First-principles data

formula, space group, case, method, remark, result, experiment
KZnSb, P-6m2, +1.5% biaxial strain in the (0001) plane, DFT-PBEsol, -, min. optical phonon freq. at Γ (imag. as negative) 76.19 cm-1; average lattice thermal conductivity at room temperature 2.436 W/m-K; lattice thermal conductivity κ_⊥ (normal to c) at room temperature 3.297 W/m-K; phonon thermal conductivity along the c-axis at room temperature 0.713 W/m-K; orientation-averaged phonon thermal conductivity at room temperature for isotopically pure material 2.466 W/m-K, -
zinc-blende InP, F-43m, at 8 GPa, DFT-PBEsol, -, m_e* 0.08 m_e, InP (F-43m) at ambient pressure: electron mass 0.075 m_e (300 K)
GaBP₂, "P4̄m2, No. 115", -, DFT-HSE06, -, calculated band gap 1.1 eV, -
K4ZnP2, R-3m, "Ag substituting for Zn, under +3% of biaxial strain in the (0001) plane (on the ordered crystal's own axes), 1 in 4", DFT-PBE, -, calculated maximum gap around the Fermi energy 0.802 eV; calculated energy separation between the highest filled and lowest empty states 0.000 eV, -
Ge₃As₄, "I4̄2m, No. 121", -, optB86b-vdW, -, density 5.27 g/cm^3; DOS at E_F 0.056 per eV per atom, -
cobalt nickel boride (CoNiB), "Fmmm, No. 69", -, DFT-r2SCAN, -, formation energy from the elements -0.2 eV atom⁻¹, -
CaNi₂Al₃ intermetallic, "P6/mmm, No. 191", -, DFT-PBEsol, -, density 4.14 g/cm^3; DOS at E_F 0.67 per eV per atom, -
Fe₅Rh₇Sn₄ intermetallic, "I222, No. 23", -, DFT-PBE, -, density 10.15 g/cm^3; energy relative to competing phases 30 meV atom⁻¹; cohesive energy 5.07 eV atom⁻¹; DOS at E_F 0.47 per eV per atom, -
calcium beryllium nitride (Ca₂BeN₂), "I4/mmm, No. 139", -, r2SCAN+rVV10, -, density 2.72 g/cm^3; energy relative to competing phases -32 meV atom⁻¹; cohesive energy 4.77 eV atom⁻¹, -
PbB₂O₃F₂, "P31m, No. 157", wavelength: 1064, "crystal optics for second-harmonic generation (r2SCAN+rVV10's bands, shifted to HSE06's gap)", -, birefringence (λ = 1064 nm) 0.011, -
β-Sn, I41/amd, "-2.4% biaxial strain in the (001) plane, other dimensions held", GFN1-xTB (tight binding), -, min. optical phonon freq. at Γ (imag. as negative) -49.84 cm-1, -
lithium strontium bismuth telluride (LiSrBiTe), "I4/mmm, No. 139", "wavelength: 633, thickness: 10", "PBE, for the best-conducting or the mean polarisation", -, lowest plasmon energy for the electric field along the most conductive direction or averaged over directions 2.06 eV, -
PbSiCSn, Pmn21, -, DFT (LDA), -, density of states N(E) averaged over approximately E_F ± 0.2 eV 0.370 states/eV per atom, -
LiCuAl₂ intermetallic, "Fm3̄m, No. 225", -, DFT-r2SCAN, -, mean atomic volume 13 Å^3/atom, -
hcp metallic silver, -, at a pressure of 4.5 GPa, DFT-r2SCAN, -, mean atomic volume 17 Å^3/atom, Ag (P63/mmc) at ambient pressure: volume 17.81 Å³/atom (diffraction)
tungsten molybdenum oxide (WMoO₆), "R3, No. 146", -, derived from perturbation theory for the dielectric response (r2SCAN), -, largest principal refractive index 2.41; maximum principal value of the tungsten Born effective charge tensor 8.71 e, -
Sc2FeCoC2, P42/mcm, -, DFT-r2SCAN, -, magnetic moment per atom 0.0 μB/atom, -
barium rhenium nitride (BaReN₂), "I4̄2d, No. 122", -, DFT-r2SCAN, -, formation energy from the elements -0.5 eV atom⁻¹, -
TcMn6Ir6, Immm, -, DFT-r2SCAN, -, largest site-resolved magnetic moment 3.55 μ_B; magnetic polarization J 0.00 T; magnitude of the spin polarization at the Fermi level 0.0 %; energetic preference for ferromagnetism over the lowest-lying alternative ordering -371 meV per magnetic atom, -
Hf2MoBe3, P63/mmc, -, DFT-r2SCAN, -, density 9.45 g/cm^3; energy relative to competing phases 177 meV atom⁻¹; cohesive energy 5.00 eV atom⁻¹; DOS at E_F 0.45 per eV per atom, -
TiS2, P-3m1, "sheet, 1 layer", PBE+D3(BJ), -, cleavage energy 0.5 J m⁻², -
calcium lead telluride (CaPb₃Te₄), "Pm3̄m, No. 221", -, "PBEsol, quasi-harmonic to first order", -, "direction-averaged linear CTE at room temperature from PBEsol 16.6 ×10⁻⁶ K⁻¹; mean linear CTE (300–1000 K, PBEsol) 16.8 ×10⁻⁶ K⁻¹; mode-averaged Grüneisen parameter at room temperature calculated with the PBEsol functional 1.77", -
In₂SiS₃, "P1̄, No. 2", -, "an independent-particle absorption spectrum (r2SCAN+rVV10, shifted to HSE06's gap)", -, birefringence (λ = 589 nm) 0.738; refractive index n (λ = 589 nm) 3.45; calculated offset of the absorption edge above E_g 0.30 eV, -
lanthanum rhenium hydride (LaReH₉), "P6̄m2, No. 187", -, DFT-PBEsol, -, formation energy from the elements -0.3 eV atom⁻¹, -
HfSTe, -, "2D sheet, parallel-stacked bilayer, S on top of S", PBE+D3(BJ), -, density of states N(E) averaged over approximately E_F ± 0.2 eV 0.222 states/eV per atom; binding energy per unit area between the two layers 0.413 J m⁻², -
K₂Co(SeO₃)₂, "C2/m, No. 12", -, r2SCAN+U, the magnetic order is undecided, largest site-resolved magnetic moment 2.66 μ_B; magnetic polarization J 0.00 T; energetic preference for ferromagnetism over the lowest-lying alternative ordering 0.0 meV per magnetic atom, -
RbHg(CO₃)F, "P6̄, No. 174", -, DFT-r2SCAN, -, density 5.41 g/cm^3; energy relative to competing phases -56 meV atom⁻¹; cohesive energy 4.21 eV atom⁻¹, -
Hf₂BBi, "P6₃/mmc, No. 194", -, isotropic Eliashberg theory in PBEsol, -, superconducting transition temperature from isotropic Eliashberg theory 0.3 K, -
osmium(IV) oxide, "P4₂/mnm, No. 136", (001) in-plane biaxial strain of +1%, DFT-r2SCAN, -, min. optical phonon freq. at Γ (imag. as negative) 160.4 cm-1, -
(110)-oriented chalcopyrite copper aluminum selenide surface, -, 5.9 Å thick, GLLB-SC, -, calculated minimum direct band gap 1.874 eV, "bulk CuAlSe2 (chalcopyrite, I-42d): band gap 2.7 eV (direct)"
double perovskite Sr₂ZnMoO₆, "I4/m, No. 87", -, r2SCAN+D3(BJ), -, calculated band gap 2.5 eV, "band gap 2.7 eV (powder, diffuse reflectance)"
rhombohedral tetraaluminium tricarbide, -, "-2.4% biaxial strain parallel to (0001), zero out-of-plane strain", DFT-PBEsol, without LO-TO splitting, ω_max(Γ) 871 cm-1, "Al4C3 (R-3m): highest zone-centre phonon 864 cm⁻¹ (the highest of six Raman-active modes, at room temperature, by Raman spectroscopy, on a powder)"